| Formula | Space group | System | measured | Method | Remark | Result |
|---|---|---|---|---|---|---|
| Br | Cmcm, #63 | - | Br2 (solid, Cmce): density 4.05 g/cm³ (solid) | r2SCAN+D3 | - | density 4.16 g/cm³; energy above competing phases -13 meV/atom |
| MgV3N4 | R-3m | - | - | r²SCAN | - | density 5.34 g/cm³; energy above competing phases 74 meV/atom; cohesive energy 5.57 eV/atom; states at Fermi level 0.57 per eV per atom |
| CuI–CuBr alloy (15% CuBr) doped with Zn to 10^19.5 cm⁻³ and grown at 350 °C at anion share 0.66 | - | - | - | HSE (33% exact exchange) defect energies with mass action | - | log10 of the holes per cm³ 19.50 |
| AgZnAl | Ama2, #40 | - | - | r²SCAN | - | density 7.07 g/cm³; energy above competing phases 26 meV/atom; cohesive energy 2.66 eV/atom; states at Fermi level 0.12 per eV per atom |
| ordered In$_{0.25}$Ga$_{0.25}$Al$_{0.5}$P | Cm, #8 | -4.5% biaxial strain in the (001) plane, other dimensions held | - | PBEsol | - | mean distance to the nearest neighbour 2.307 Å; shortest distance from Ga to its first shell of neighbours 2.274 Å; longest distance from Ga to its first shell of neighbours 2.326 Å |
| KOH·4H$_2$O | Cm, #8 | - | KH9O5 (P21/c): volume 9.34 Å³/atom (diffraction) | optB86b-vdW | - | volume 8.1 Å³ per atom |
| LiI | Fm-3m, #225 | at 1 GPa | LiI (NaCl structure, Fm-3m) at ambient pressure: band gap 6.1 eV | PBE0@PBE | - | calculated smallest direct gap 6.156 eV |
| 2H-Si | - | +1.5% shear strain between [1-100] and [11-20] | unstrained Si (4-layer polytype, P63/mmc): highest zone-centre phonon 516 cm⁻¹ (powder, Raman at room temperature) | LAK | without LO-TO splitting | highest zone-center phonon 526 cm⁻¹ |